Compound & Symmetry & Method & Co spin magnetic moment ms [μB] & expt. \\
\hline
rock-salt CoO & Fm-3m & r2SCAN+U & 2.59 & ordered moment 3.864 μB (for Co, 100 K, neutron powder diffraction) \\